Simulation summary

r²SCAN run on monoclinic GePtSiY₂ (#12) finished: principal component of the electric field gradient at the germanium site = 9.60 ×10²¹ V/m², EFG asymmetry parameter η at the Ge site = 0.59, magnitude of e²qQ/h at the Ge site = 45.5 MHz, Ge NQR frequency ν_NQR (highest line) = 7.36 MHz, principal component of the electric field gradient at the silicon site = 3.46 ×10²¹ V/m², EFG asymmetry parameter η at the Si site = 0.50
r²SCAN run on hexagonal InLuPd (#189) finished: worst-axis ρ0λ = 21.9 ×10⁻¹⁶ Ω m²
r2SCAN+rVV10 with HSE06 band edges run on Pm-3m BaZrO3(100) on F-43m InP(100), fit 2 finished: valence band step from the substrate to the film = -1.82 eV, conduction band step from the substrate to the film = 1.48 eV
r²SCAN run on rhombohedral B₂BiLiO₆ (#148) finished: electron density-of-states effective mass = 2.3 m₀, effective density of states for electrons at T = 300 K = 8.7e+19 cm^-3, hole effective mass mp* = 3.0 m₀, m*_DOS,h = 16 m₀, valence band effective density of states Nv at 300 K = 1.5e+21 cm^-3, energy separation ΔE to the next valence band = 0.00 eV
r2SCAN+rVV10 with HSE06 band edges run on AgInS₂(103) deposited on XeF₂(110) finished: valence band step from the substrate to the film = 2.29 eV, conduction band step from the substrate to the film = -0.13 eV
MS1 run on Bi (Pnma) (remark: doubtful) finished: volume = 33.6 Å3/atom; vs measured: Bi (R-3m): volume 35.38 Å³/atom (diffraction)
r2SCAN+rVV10 run on triclinic At₄Cl (#1) finished: E_form = -0.07 eV per atom
r²SCAN run on monoclinic Ba₂N₄Os (#11) finished: distance between the nearest osmium and nitrogen atoms = 1.78 Å, distance between the nearest barium and nitrogen atoms = 2.74 Å